Simulation summary

Task: estimate the PET-OMat-S (machine-learned potential) result for cubic Al1 Mo1 Ni1 Ru1 (space group F4̄3m) (in the unit cell of TiRuNiAl) (remark: without LO-TO splitting).
Answer: highest Γ-point phonon frequency 305 cm-1

Task: estimate the HSE result for rhombohedral Pd2 Sb1 Sr1 (space group R3̄m) (remark: without LO-TO splitting).
Answer: highest Γ-point phonon frequency 179 cm-1

Task: estimate the r²SCAN result for tetragonal Ag2 La2 O10 Ti3 (space group I4/mmm) (remark: without LO-TO splitting).
Answer: highest Γ-point phonon frequency 866 cm-1

Task: estimate the PET-OMat-S+D3(BJ) (machine-learned potential) result for rhombohedral ordered In₀.₇₅Ga₀.₂₅Se₀.₅S₀.₅ (space group R3m) (ε_biax = +2% in the (0001) plane) (remark: without LO-TO splitting).
Answer: highest Γ-point phonon frequency 272 cm-1

Task: estimate the CHGNet 0.3.0 (machine-learned potential) result for rhombohedral As4 Ga2 In5 Sb3 (space group R3m) (-3.6% [0001] uniaxial strain, lateral dimensions fixed) (remark: without LO-TO splitting).
Answer: highest Γ-point phonon frequency 179 cm-1

Q: What does MACE-MPA-0 (machine-learned potential) give for tetragonal Al2 Ir2 La1 (space group I4/mmm) (remark: without LO-TO splitting)?
A: The highest Γ-point phonon frequency is 344 cm-1.

Q: What does r²SCAN give for HfCuPd3Zn (space group R3m) (remark: without LO-TO splitting)?
A: The highest Γ-point phonon frequency is 353 cm-1.

Q: What does r²SCAN give for CaAg2Sn3 (space group P6/mmm) (on the lattice of BaAg2Sn3) (remark: without LO-TO splitting)?
A: The highest Γ-point phonon frequency is 148 cm-1.

Q: What does r²SCAN give for ThPdIn (space group P-62m) (remark: without LO-TO splitting)?
A: The highest Γ-point phonon frequency is 176 cm-1.

Task: estimate the r²SCAN result for cubic Bi1 K3 O3 (space group I4̄3m) (remark: without LO-TO splitting).
Answer: highest Γ-point phonon frequency 586 cm-1

Q: What does r²SCAN give for monoclinic Ag1 B4 F1 O6 (space group C2) (remark: without LO-TO splitting)?
A: The highest Γ-point phonon frequency is 1479 cm-1.

Q: What does r²SCAN give for tetragonal Ni2 P2 Zr1 (space group I4/mmm) (remark: without LO-TO splitting)?
A: The highest Γ-point phonon frequency is 446 cm-1.

Task: estimate the GGA-PBEsol result for tetragonal Hf2 Mo1 (space group I4/mmm) (in the unit cell of Ti₂Mo) (remark: without LO-TO splitting).
Answer: highest Γ-point phonon frequency 208 cm-1

Q: What does PET-MAD-S 1.6 (machine-learned potential) give for hexagonal B6 Mg1 Ti2 (space group P6/mmm) (remark: without LO-TO splitting)?
A: The highest Γ-point phonon frequency is 798 cm-1.

Task: estimate the GGA-PBEsol result for tetragonal Cu1 Fe1 Pt6 (space group P4/mmm) (remark: without LO-TO splitting).
Answer: highest Γ-point phonon frequency 209 cm-1

Task: estimate the GGA-PBEsol result for tetragonal Bi1 Co1 O6 Sr2 (space group I4/m) (remark: without LO-TO splitting).
Answer: highest Γ-point phonon frequency 515 cm-1

Q: What does EAM (force field) give for cubic Ag1 Ta1 W2 (space group Fm3̄m) (remark: without LO-TO splitting)?
A: The highest Γ-point phonon frequency is 184 cm-1.

Task: estimate the r²SCAN result for monoclinic Ga1 Nb1 O6 Sr2 (space group C2/m) (remark: without LO-TO splitting).
Answer: highest Γ-point phonon frequency 835 cm-1

Task: estimate the GGA-PBEsol result for CdSiN2 (space group I-42d) (at 4 GPa) (remark: without LO-TO splitting).
Answer: highest Γ-point phonon frequency 917 cm-1

Task: estimate the r²SCAN result for rhombohedral Cd3 S1 Sn2 Te4 (space group R3m) (remark: without LO-TO splitting).
Answer: highest Γ-point phonon frequency 239 cm-1

Task: estimate the r²SCAN result for monoclinic ordered Ga₀.₅Al₁.₅NAs (space group Cm) (remark: without LO-TO splitting).
Answer: highest Γ-point phonon frequency 551 cm-1

Q: What does HSE give for orthorhombic Al1 O4 W1 (space group Cmmm) (ε_biax = -2% in the (001) plane) (remark: without LO-TO splitting)?
A: The highest Γ-point phonon frequency is 951 cm-1.

Task: estimate the r²SCAN result for Mg2SiO4 (space group Fd-3m) (remark: without LO-TO splitting).
Answer: highest Γ-point phonon frequency 833 cm-1
Measurements on it find a highest zone-centre phonon of 834 cm⁻¹ (Raman).

Task: estimate the r²SCAN result for monoclinic silicon(IV) oxide (SiO₂) (space group C2) (-1.5% uniaxial strain parallel to [100]) (remark: without LO-TO splitting).
Answer: highest Γ-point phonon frequency 1212 cm-1
In the lab, unstrained SiO2 (P42/mnm) shows a highest zone-centre phonon of 966.2 cm⁻¹ (Raman).